Simulation summary

With r²SCAN, we obtain for spinel mercury thiochromite a largest atomic magnetic moment of 2.80 μ_B and a magnetization of 0.51 T. When it is measured, the ordered moment is 2.71 μB (for Cr, 4.2 K) and the saturation moment per atom is 0.764 μB (spinel).
Calculations on RbCrTi3O8 (No. 1) with r²SCAN+rVV10 (remark: the magnetic order is undecided) yield a largest atomic magnetic moment of 2.33 μ_B, a magnetization of 0.19 T and a ferromagnetic stabilization energy relative to the lowest competing magnetic order of 0.0 meV per magnetic atom.
With r²SCAN, we obtain for Zr3Ti2GaAl3 (P63/mcm) (remark: the magnetic order is undecided) a largest atomic magnetic moment of 0.72 μ_B, a magnetization of 0.15 T, an absolute spin polarisation at the Fermi level of 18 % and a ferromagnetic stabilization energy relative to the lowest competing magnetic order of -2 meV per magnetic atom.
With r²SCAN, we obtain for TiMnCo3Sn (No. 156) a largest atomic magnetic moment of 3.42 μ_B, a magnetization of 0.88 T, an absolute spin polarisation at the Fermi level of 96 % and a ferromagnetic stabilization energy relative to the lowest competing magnetic order of 47 meV per magnetic atom.
Calculations on NbTeSe (P3m1) with r²SCAN (remark: the magnetic order is undecided) yield a largest atomic magnetic moment of 0.33 μ_B, a magnetization of 0.00 T, an absolute spin polarisation at the Fermi level of 0.0 % and a ferromagnetic stabilization energy relative to the lowest competing magnetic order of 0.0 meV per magnetic atom.
With r²SCAN, we obtain for Zr6Fe17Ir6 (No. 225) a largest atomic magnetic moment of 3.01 μ_B, a magnetization of 1.23 T, an absolute spin polarisation at the Fermi level of 42 % and a ferromagnetic stabilization energy relative to the lowest competing magnetic order of 85 meV per magnetic atom.
With HSE, we obtain for Ba2MnIF5 (C2/m) a largest atomic magnetic moment of 4.24 μ_B, a magnetization of 0.00 T and a ferromagnetic stabilization energy relative to the lowest competing magnetic order of -5 meV per magnetic atom.
With r²SCAN+U, we obtain for CuTiCl6 (No. 4) a largest atomic magnetic moment of 0.53 μ_B, a magnetization of 0.00 T and a ferromagnetic stabilization energy relative to the lowest competing magnetic order of -9 meV per magnetic atom.
Calculations on MnCrI5 (P-1) with r²SCAN+U+rVV10 yield a largest atomic magnetic moment of 4.52 μ_B, a magnetization of 0.40 T and a ferromagnetic stabilization energy relative to the lowest competing magnetic order of 7 meV per magnetic atom.
With r²SCAN, we obtain for La2CoCuGa6 (No. 99) a largest atomic magnetic moment of 1.34 μ_B, a magnetization of 0.00 T, an absolute spin polarisation at the Fermi level of 0.0 % and a ferromagnetic stabilization energy relative to the lowest competing magnetic order of -13 meV per magnetic atom.
With GGA-PBE, we obtain for MnNi4Al (No. 63) a largest atomic magnetic moment of 3.11 μ_B, a magnetization of 0.75 T, an absolute spin polarisation at the Fermi level of 12 % and a ferromagnetic stabilization energy relative to the lowest competing magnetic order of 36 meV per magnetic atom.
Calculations on Cs3CrF5 (No. 127) with r²SCAN+U yield a largest atomic magnetic moment of 2.92 μ_B, a magnetization of 0.00 T and a ferromagnetic stabilization energy relative to the lowest competing magnetic order of -1 meV per magnetic atom.
With r²SCAN, we obtain for V4FeP (I422) a largest atomic magnetic moment of 1.37 μ_B, a magnetization of 0.00 T, an absolute spin polarisation at the Fermi level of 0.0 % and a ferromagnetic stabilization energy relative to the lowest competing magnetic order of -23.3 meV per magnetic atom.
Calculations on chromium trichloride (No. 193) with r²SCAN+rVV10 yield a largest atomic magnetic moment of 2.63 μ_B, a magnetization of 0.00 T and a ferromagnetic stabilization energy relative to the lowest competing magnetic order of -73 meV per magnetic atom. In the lab, CrCl3 (R-3) shows an ordered moment of 2.86 μB (single crystal, for Cr, 5.5 K, single-crystal neutron diffraction). In the lab, CrCl3 (phase not stated) shows a saturation magnetisation of 0.388 T (1.5 K).
Calculations on Lu2CuO4 (No. 64) with r²SCAN yield a largest atomic magnetic moment of 0.50 μ_B, a magnetization of 0.00 T and a ferromagnetic stabilization energy relative to the lowest competing magnetic order of -104.1 meV per magnetic atom.
With r²SCAN, we obtain for Rb2HgF6 (No. 139) a largest atomic magnetic moment of 0.57 μ_B, a magnetization of 0.00 T and a ferromagnetic stabilization energy relative to the lowest competing magnetic order of -26.2 meV per magnetic atom.
Calculations on defect chalcopyrite manganese selenogallate with GGA-PBE yield a largest atomic magnetic moment of 4.13 μ_B, a magnetization of 0.00 T and a ferromagnetic stabilization energy relative to the lowest competing magnetic order of -9 meV per magnetic atom. Experimentally, MnGa2Se4 (I-4) has an ordered moment of 4.8 μB (for Mn, neutron powder diffraction at 4.2 and 3 K).
Calculations on LiMn2Cl6 (No. 43) with r²SCAN+U yield a largest atomic magnetic moment of 4.43 μ_B, a magnetization of 0.50 T and a ferromagnetic stabilization energy relative to the lowest competing magnetic order of 1.8 meV per magnetic atom.
Calculations on Na2FeON (No. 24) with r²SCAN yield a largest atomic magnetic moment of 3.31 μ_B, a magnetization of 0.00 T and a ferromagnetic stabilization energy relative to the lowest competing magnetic order of -562 meV per magnetic atom.
Calculations on CsCo2F7 (P4/mbm) with r²SCAN yield a largest atomic magnetic moment of 3.06 μ_B, a magnetization of 0.00 T and a ferromagnetic stabilization energy relative to the lowest competing magnetic order of -49 meV per magnetic atom.
With r²SCAN, we obtain for CsMn3O6 (No. 8) a largest atomic magnetic moment of 3.17 μ_B, a magnetization of 0.00 T and a ferromagnetic stabilization energy relative to the lowest competing magnetic order of -42 meV per magnetic atom.
With r²SCAN, we obtain for Rb2ZnFe2S4 (P42/nnm) a largest atomic magnetic moment of 3.20 μ_B, a magnetization of 0.00 T and a ferromagnetic stabilization energy relative to the lowest competing magnetic order of -79 meV per magnetic atom.
Calculations on CrWCl6 (No. 146) with r²SCAN+U+rVV10 yield a largest atomic magnetic moment of 2.81 μ_B, a magnetization of 0.37 T and a ferromagnetic stabilization energy relative to the lowest competing magnetic order of 1 meV per magnetic atom.
With r²SCAN, we obtain for K2Tl4Cu3Cl10 (No. 25) (remark: the magnetic order is undecided) a largest atomic magnetic moment of 0.26 μ_B, a magnetization of 0.02 T, an absolute spin polarisation at the Fermi level of 99 % and a ferromagnetic stabilization energy relative to the lowest competing magnetic order of 0.0 meV per magnetic atom.